ErFe4Cu3O12 (Pn-3, 40 atoms per cell, 100 K, diffraction) by measurement -> volume of the conventional unit cell 387.9 Å³
C6H10N3Cl (C2/c, 160 atoms per cell, 273 K, diffraction) by measurement -> volume of the conventional unit cell 1643 Å³
BaGeP2O8 (C2/m, 24 atoms per cell, 293 K, diffraction) by measurement -> volume of the conventional unit cell 310.8 Å³
Ba4Bi3 (I-43d, 28 atoms per cell, diffraction) by measurement -> volume of the conventional unit cell 1174 Å³